DFT results

Formula & Symmetry & System & Theory & Cell volume per atom [A^3/atom] & experiment \\
\hline
As2Mg2Pb & P-3m1 & - & r2SCAN+rVV10 & 24 & - \\
Al2InSn & Fm-3m & - & HSE06 & 22 & - \\
BBe2Ni & Pnma & - & r2SCAN & 8 & - \\
Cl6InScTl2 & R3 & under uniaxial strain of +3% in the [1-100] direction & MACE-MPA-0 (machine-learned potential) & 34 & - \\
Co5Si & Cmmm & - & r2SCAN & 11 & - \\
Ag4AlSc5 & P4/mmm & - & r2SCAN & 20 & - \\
Ir2MgSiSr & P4/nmm & - & r2SCAN & 19 & - \\
GaPd2Sc & P63/mmc & - & PET-MAD-S 1.6 (machine-learned potential) & 17 & GaPd2Sc (Fm-3m): volume 15.97 Å³/atom (diffraction) \\
Ga3N3OZn & P1 & - & r2SCAN & 12 & - \\
Al2Ba3Si2 & Immm & - & r2SCAN & 32 & volume 29.86 Å³/atom (diffraction) \\
CrI6Y & C2 & - & r2SCAN+U+rVV10 & 39 & - \\
Ag2BaRh & R3m & - & SOGGA11 & 28 & - \\
CrKMo2O8 & P-3m1 & - & r2SCAN+U & 16 & - \\
Al8P5As3 & Amm2 & Amm2 order with 38% unlike pairs & MACE-MPA-0 (machine-learned potential) & 22 & - \\
Au5Pd & C2/m & - & PBEsol & 17 & - \\
Au2LaSi2 & Fmmm & - & PBEsol & 19 & Au2LaSi2 (I4/mmm): volume 19.15 Å³/atom (diffraction) \\
Ag2AlGeTe4 & Pmn21 & - & r2SCAN+rVV10 & 31 & - \\
Hf2Li4N5Sc & P21/m & - & r2SCAN & 10 & - \\
Ag3AlGe2 & P63/mmc & - & r2SCAN & 17 & - \\
C7Sc5W2 & Cmmm & - & r2SCAN & 13 & - \\
CaFN & C2/m & - & r2SCAN & 14 & - \\
Ni4PdZn5 & P4/mmm & - & r2SCAN & 12 & - \\
FeHfLiO6Zr & R3 & - & PET-OMat-S (machine-learned potential) & 12 & - \\
Al2GaPt4Y & R-3m & - & r2SCAN & 17 & - \\